Simulation summary

When SeOF2 (Pca21) is measured, a = 5.65, b = 7.46, c = 6.24 Å (diffraction, on the paper's own axes). According to r2SCAN+D3(BJ), SeOF2 in Pca21 has a b-axis lattice constant of 7.453 Å, a c lattice constant of 6.122 Å, a ρ<sub>calc</sub> of 3.496 g/cm³ and a mean nearest-neighbour distance of 1.679 Å.